First-principles data

At the r2SCAN+U level, NiV<sub>3</sub>(PO<sub>4</sub>)<sub>6</sub> (P1, No. 1) shows a zz component of the Ni electric-field-gradient tensor in its principal axis system of -9.87 ×10²¹ V/m², a (V<sub>xx</sub> − V<sub>yy</sub>)/V<sub>zz</sub> at the Ni site of 0.01, a magnitude of C<sub>Q</sub>(Ni) of 38.7 MHz and a Ni NQR frequency ν<sub>NQR</sub> (highest line) of 19.3 MHz.

According to r2SCAN+rVV10, Ca<sub>2</sub>Sn<sub>2</sub>Bi (P4/mbm, No. 127) has a zz component of the Ca electric-field-gradient tensor in its principal axis system of 1.93 ×10²¹ V/m², a (V<sub>xx</sub> − V<sub>yy</sub>)/V<sub>zz</sub> at the Ca site of 0.71, a magnitude of C<sub>Q</sub>(Ca) of 1.90 MHz, a Ca NQR frequency ν<sub>NQR</sub> (highest line) of 0.386 MHz, a zz component of the Sn electric-field-gradient tensor in its principal axis system of -16.5 ×10²¹ V/m² and a (V<sub>xx</sub> − V<sub>yy</sub>)/V<sub>zz</sub> at the Sn site of 0.11.

At the DFT-r2SCAN level, Al<sub>2</sub>O<sub>3</sub> (Pnnm, No. 58) shows a zz component of the Al electric-field-gradient tensor in its principal axis system of -3.07 ×10²¹ V/m², a (V<sub>xx</sub> − V<sub>yy</sub>)/V<sub>zz</sub> at the Al site of 0.40, a magnitude of C<sub>Q</sub>(Al) of 10.9 MHz and an Al NQR frequency ν<sub>NQR</sub> (highest line) of 3.17 MHz. Experimentally, Al2O3 (C2/m) has a quadrupole coupling of 6.4 MHz (for Al, for ²⁷Al at the tetrahedral site, the larger of two, by nuclear magnetic resonance, on a mixture with corundum).

At the DFT-r2SCAN level, Sc<sub>2</sub>MgGa<sub>2</sub> (P4/mbm, No. 127) shows a zz component of the Sc electric-field-gradient tensor in its principal axis system of 2.57 ×10²¹ V/m², a (V<sub>xx</sub> − V<sub>yy</sub>)/V<sub>zz</sub> at the Sc site of 0.76, a magnitude of C<sub>Q</sub>(Sc) of 13.7 MHz, a Sc NQR frequency ν<sub>NQR</sub> (highest line) of 2.75 MHz, a zz component of the Mg electric-field-gradient tensor in its principal axis system of 0.58 ×10²¹ V/m² and a (V<sub>xx</sub> − V<sub>yy</sub>)/V<sub>zz</sub> at the Mg site of 0.00.